composition & method & conventional cell volume [Å³] \\
\hline
C16H12Br2CuN8 (P-1, Z = 1, 293 K, diffraction) & experiment & 456.9 \\
MnNiSi (Pnma, 12 atoms per cell) & experiment & 146.9 \\
C10H11NO2 (P21, 48 atoms per cell, 293 K, diffraction) & experiment & 452.1 \\
LiScSiO4 (olivine, Pnma, Z = 4, single crystal, Pbnm setting, single-crystal XRD) & experiment & 300.7 \\
MoPO5 (P4/n, Z = 2) & experiment & 163.8 \\
Mg(AlH4)2 (trigonal, P-3m1, 11 atoms per cell) & experiment & 136.8 \\
BaPd2P2 (CeMg2Si2 type, P4/mmm, 5 atoms per cell, powder) & experiment & 102.3 \\
C16H18Cl2N2OZn (P-1, Z = 2, 293 K, diffraction) & experiment & 894.6 \\
GdH7C2SO8 (P-1, Z = 2, 293 K, diffraction) & experiment & 356.9 \\
Eu3Al12Rh4 (P63/mmc, Z = 2, 293 K, diffraction) & experiment & 655.8 \\
HfSn (FeSi type (B20), P213, 8 atoms per cell) & experiment & 175.1 \\
SiC (orthorhombic 6O polytype, Cmc21, 24 atoms per cell, single crystal, single-crystal XRD) & experiment & 248.3 \\
Ba2CuIO2 (P21/m, 24 atoms per cell, diffraction) & experiment & 674.3 \\
C6H7O2N2Br (Fdd2, Z = 16, 293 K, diffraction) & experiment & 3186 \\
BaWO4 (tetragonal, I41/a, Z = 4) & experiment & 404 \\
YIn2Ni (Cmcm, Z = 4, diffraction) & experiment & 328.2 \\
YNiC2 (orthorhombic CeNiC2-type, Amm2, 8 atoms per cell, Amm2 setting, powder XRD) & experiment & 97.22 \\
CuGeO3 (Pmma, 10 atoms per cell) & experiment & 119.8 \\
Fe2N (Pbcn, Z = 4, powder X-ray diffraction) & experiment & 117.9 \\
C (diamond, Fd-3m, 8 atoms per cell, 298 K, recovered after high-pressure laser heating, powder XRD) & experiment & 45.38 \\
Li2PNO2 (Cmc21, Z = 4, powder X-ray diffraction) & experiment & 229.5 \\
NaYbS2 (rhombohedral alpha-NaFeO2 delafossite, R-3m, hexagonal axes, Z = 3, hexagonal setting, X-ray diffraction) & experiment & 260.5 \\
H5C5NO (P212121, Z = 4, diffraction) & experiment & 441.9 \\
In3Te3I (Pnma, Z = 4, diffraction) & experiment & 1000 \\
C8H7NO4S (P-1, Z = 2, 150 K, diffraction) & experiment & 429.3 \\
NdNiO2 (infinite-layer tetragonal, P4/mmm, Z = 1, 300 K, powder XRD) & experiment & 50.59 \\
Ti2O3 (corundum, R-3c, hexagonal axes, 30 atoms per cell, 296 K, X-ray diffraction) & experiment & 313.5 \\
Sr2RuO4 (I4/mmm, Z = 2) & experiment & 190.8 \\
SiO2 (P43212, Z = 12, 293 K, diffraction) & experiment & 475.9 \\
Li2BaGeS4 (tetragonal, I-42m, 16 atoms per cell) & experiment & 354 \\
C7H6N2O8 (C2, Z = 4, 293 K, diffraction) & experiment & 951.2 \\
KAs4(NO2)3 (P6/mmm, Z = 1, single crystal, 45 K, synchrotron single-crystal X-ray diffraction) & experiment & 225.8 \\